Simulation summary

PBE predicts that B8O9S3 [P1] has a formation enthalpy of -1.89 eV per atom. r2SCAN predicts that Cd2CaLi6O6 [R-3] has a formation enthalpy of -1.95 eV per atom. r2SCAN+rVV10 gives RbSnBr3 [Pna21] a formation enthalpy of -1.31 eV per atom. r2SCAN gives Ta4GaC3 [P63/mmc] (no spin) a formation enthalpy of -0.66 eV per atom. r2SCAN+rVV10 predicts that Lu2CdTe4 [Fd-3m] has a formation enthalpy of -1.25 eV per atom. r2SCAN+D4 gives MoZnO2Br4 [C2] a formation enthalpy of -1.28 eV per atom. r2SCAN+D4 predicts that Bi2B3N3Te4 [P321] has a formation enthalpy of -0.73 eV per atom. r2SCAN+rVV10 gives RhAuK2Cl6 [Fm-3m] a formation enthalpy of -1.29 eV per atom. r2SCAN gives BHS [I-4] a formation enthalpy of -0.31 eV per atom. r2SCAN+D4 gives 2H-molybdenum diselenide a formation enthalpy of -0.76 eV per atom. As measured, it has a formation enthalpy of -234.2 kJ/mol (powder, 298.15 K, fluorine-combustion calorimetry). r2SCAN gives Sr2LuPaO6 [P21/c] a formation enthalpy of -3.65 eV per atom. LDA predicts that akimotoite (magnesium metasilicate) [R-3] has a formation enthalpy of -3.16 eV per atom. In the lab, it shows a formation enthalpy of -1486.6 kJ/mol (ilmenite, 298.15 K). r2SCAN+rVV10 predicts that AuCuNa4As2 [C2/m] has a formation enthalpy of -0.51 eV per atom. r2SCAN+rVV10 gives HgAgNa2Cl6 [P2_1/c] a formation enthalpy of -1.27 eV per atom. HSE06 gives pyrochlore Y2Ge2O7 [Fd-3m] a formation enthalpy of -2.71 eV per atom. r2SCAN+U predicts that TiPtMn2O6 [R3] has a formation enthalpy of -1.99 eV per atom. PBE predicts that Rh7Te [P4/nmm] has a formation enthalpy of -0.06 eV per atom. PBEsol gives Ti4C3N [Pm-3m] a formation enthalpy of -1.21 eV per atom. r2SCAN predicts that Ag3Li2 [R-3m] has a formation enthalpy of -0.10 eV per atom. HSE06 predicts that tetragonal hafnium oxide has a formation enthalpy of -3.59 eV per atom. In experiments on HfO2 (monoclinic, P21/c), the formation enthalpy is -1144.7 kJ/mol (298 K). vdW-DF2 predicts that PdBa [Cmcm] has a formation enthalpy of -0.91 eV per atom. r2SCAN gives Cs2C2O5 [P2_1] a formation enthalpy of -1.75 eV per atom. r2SCAN+rVV10 gives bismuth chloride [R-3] a formation enthalpy of -1.19 eV per atom. In experiments on BiCl3 (phase not stated), the formation enthalpy is -379.1 kJ/mol (298 K). r2SCAN gives strontium plumbate [Pm-3m] a formation enthalpy of -1.81 eV per atom. When SrPbO3 (Pnma) is measured, the formation enthalpy is -949.4 kJ/mol (powder, 298.15 K, isoperibol solution calorimetry in 6M HCl).